TaNb (Pm-3m, no. 221)
functional: PET-OMAD-S (machine-learned potential)
isotropically averaged linear thermal expansion coefficient (TEC) at 300 K: 8.471 ppm/°C
mode-averaged Grüneisen parameter at T = 300 K: 1.781
constant-pressure heat capacity at 300 K: 48.96 J/(mol K)
standard entropy at 298.15 K: 81.46 J/(mol K)

Ag, P = 3 GPa
functional: PET-OMAD-S (machine-learned potential)
isotropically averaged linear thermal expansion coefficient (TEC) at 300 K: 12.67 ppm/°C
mode-averaged Grüneisen parameter at T = 300 K: 2.054
constant-pressure heat capacity at 300 K: 24.74 J/(mol K)
standard entropy at 298.15 K: 39.59 J/(mol K)
expt.: Ag (Fm-3m) at ambient pressure: Grüneisen parameter = 2.34 (298 K, from compiled expansion), heat capacity = 24.8 J/(mol K) (300 K), standard entropy = 42.6 J/(mol K) (298.15 K, evaluated compilation); Ag (fcc, Fm-3m) at ambient pressure: linear thermal expansion coefficient = 18.9 10⁻⁶/K

PbSb2O6-type SrSb2O6
functional: GGA-PBEsol
min. optical phonon freq. at Γ (imag. as negative): 125.1 cm-1
isotropically averaged linear thermal expansion coefficient (TEC) at 300 K: 6.069 ppm/°C
mode-averaged Grüneisen parameter at T = 300 K: 0.746
constant-pressure heat capacity at 300 K: 169.29 J/(mol K)
standard entropy at 298.15 K: 179.46 J/(mol K)

KTaS3 (Cc), element: K
functional: PBEsol, harmonic, at constant volume
vibrational heat capacity at 298 K from PBEsol harmonic phonon calculations: 114.0 J/(mol K)